Simulation summary

formula & symmetry & measured & method & volume [Å³ per atom] \\
\hline
Co3Ga2Al2 & R-3m & - & SOGGA & 13 \\
monoclinic V(BF₄)F & C2/c, monoclinic & - & r²SCAN+U & 13 \\
stannite ZnAg₂SnTe₄ & - & - & DFT (PBEsol) & 31 \\
tetragonal La₂Co₂Ga & P4/mbm, tetragonal & - & DFT (r2SCAN) & 21 \\
SrLa2HfO6 & R-3 & - & LAK & 16 \\
orthorhombic RbLuHgS₃ & Cmcm, orthorhombic & - & r²SCAN+rVV10 & 26 \\
trigonal TiNbNi₂Zn₂ & P3̄m1, trigonal & - & DFT (PBEsol) & 13 \\
cubic DyAs (dysprosium arsenide) & Fm3̄m, cubic & volume = 24.14 Å³/atom (diffraction) & rVV10 & 25 \\
orthorhombic Ba₈Au₃In₂ & Cmmm, orthorhombic & - & DFT (r2SCAN) & 43 \\
cubic Ba₂MgSeO₆ & Fm3̄m, cubic & - & MN15 & 12 \\
monoclinic Sr₂CrMoO₆ & P2₁/c, monoclinic & - & r²SCAN+U & 12 \\
trigonal KSc₂Hf₃B₈O₂ & P3̄m1, trigonal & - & DFT (r2SCAN) & 11 \\